compound  symmetry  system  theory  remark  highest Γ-point phonon frequency [cm⁻¹]  experimental value
Cu11Al  P-62m  -  SevenNet-0 (machine-learned potential)  without LO-TO splitting  288  -
YZn3P3  P63/mmc  -  r2SCAN meta-GGA  has imaginary modes; without LO-TO splitting  358  -
K2TeI6  Fm-3m  -  r²SCAN+D3(BJ)-ATM  without LO-TO splitting  164  -
Tl4Pt2S2TeSe  Cm  on the lattice of Cs4Pt2S2TeSe  GGA-PBEsol  without LO-TO splitting  294  -
MgAu2SnSe3Te  Cm  -  r2SCAN meta-GGA  without LO-TO splitting  288  -
CuAu-ordered CuInS2  -  +1% biaxial strain parallel to (001), zero out-of-plane strain  HSE06 hybrid DFT  without LO-TO splitting  299  unstrained CuInS2 (I-42d): highest zone-centre phonon 328 cm⁻¹ (infrared spectroscopy)
double perovskite LiNd2OsO6  -  -  r2SCAN meta-GGA  without LO-TO splitting  707  -
γ-WO3  -  uniaxially strained by +1% along [010]  r2SCAN meta-GGA  doubtful: the cell isn't fully relaxed; without LO-TO splitting  1075  -
Ca3Zn2Ga  P4/mmm  +0.5% (100) biaxial strain  GGA-PBEsol  without LO-TO splitting  177  -
YTlGeI6  P312  -  DFT-LDA  without LO-TO splitting  177  -
Ti6Al2C  Fm-3m  -  GGA-PBEsol  without LO-TO splitting  622  -
CuInSeS  R3m  -  r2SCAN meta-GGA  without LO-TO splitting  264  -